We ran PBE on TeO3 (tellurium trioxide) in R32 and found that its density ρ is 5.40 g/cc, its formation energy with respect to competing phases is 161 meV atom⁻¹ and its cohesive energy is 3.56 eV atom⁻¹. In the lab, TeO3 (R-3c) shows a density of 5.07 g/cm³.
We ran r2SCAN+rVV10 on Ba2PbCl6 in P31c and found that its density ρ is 4.53 g/cc, its formation energy with respect to competing phases is 5 meV atom⁻¹ and its cohesive energy is 4.22 eV atom⁻¹.
We ran r2SCAN on YbScS2 in R-3m and found that its density ρ is 6.08 g/cc, its cohesive energy is 5.28 eV atom⁻¹ and its D(EF) is 0.44 per eV per atom.
We ran r2SCAN+rVV10 on K3SbSeS3 in R3c and found that its density ρ is 2.95 g/cc, its formation energy with respect to competing phases is 0 meV atom⁻¹ and its cohesive energy is 3.25 eV atom⁻¹.
We ran r2SCAN+U on Cs2CaCoO4 in P21/m and found that its density ρ is 4.51 g/cc and its formation energy with respect to competing phases is 18 meV atom⁻¹.
We ran r2SCAN on CaLu2CF4 in R-3m and found that its density ρ is 7.35 g/cc, its formation energy with respect to competing phases is 25 meV atom⁻¹ and its cohesive energy is 5.97 eV atom⁻¹.
We ran r2SCAN on monoclinic arsenic tritelluride and found that its density ρ is 5.74 g/cc and its cohesive energy is 2.51 eV atom⁻¹. Experiment gives it a density of 6.25 g/cm³ (monoclinic) and a cohesive energy of 2.64 eV per atom (heats of formation).
When Pt2Te3 in P-3m1 is calculated with optB86b-vdW, the density ρ is 9.04 g/cc, the formation energy with respect to competing phases is 200 meV atom⁻¹ and the D(EF) is 0.47 per eV per atom.
We ran r2SCAN on HfIr in Pnma and found that its density ρ is 17.17 g/cc, its formation energy with respect to competing phases is 51 meV atom⁻¹, its cohesive energy is 7.74 eV atom⁻¹ and its D(EF) is 0.45 per eV per atom.
When NiIr3Si2 in P21/m is calculated with r2SCAN, the density ρ is 14.92 g/cc, the formation energy with respect to competing phases is 54 meV atom⁻¹, the cohesive energy is 6.41 eV atom⁻¹ and the D(EF) is 0.53 per eV per atom.
When O3-NaTiO2 in R-3m is calculated with PBEsol, the density ρ is 4.115 g/cc, the average distance from each atom to its closest neighbor is 2.127 Å, the cell parameter a is 2.955 Å, the c-axis lattice parameter is 16.46 Å and the ⟨d⟩ from the O site to its 3 NNs is 2.058 Å. Measurements on it find a = 3.037, c = 16.26 Å (powder XRD).
We ran PBE on YPt2Ga in Pnma and found that its density ρ is 12.28 g/cc, its formation energy with respect to competing phases is -7 meV atom⁻¹, its cohesive energy is 5.52 eV atom⁻¹ and its D(EF) is 0.53 per eV per atom.
When K2CrSnF6 in I4/mmm is calculated with r2SCAN+U, the density ρ is 3.49 g/cc and the formation energy with respect to competing phases is 187 meV atom⁻¹.
We ran r2SCAN on NaSn in R-3 and found that its density ρ is 3.99 g/cc, its formation energy with respect to competing phases is 18 meV atom⁻¹ and its cohesive energy is 2.41 eV atom⁻¹.
When ZrB6 in Pm-3m is calculated with r2SCAN, the density ρ is 3.92 g/cc, the formation energy with respect to competing phases is 396 meV atom⁻¹, the cohesive energy is 6.16 eV atom⁻¹ and the D(EF) is 0.23 per eV per atom.
When La4Cr3Os3O18 in Cm is calculated with r2SCAN, the density ρ is 7.53 g/cc, the formation energy with respect to competing phases is 54 meV atom⁻¹ and the cohesive energy is 6.06 eV atom⁻¹.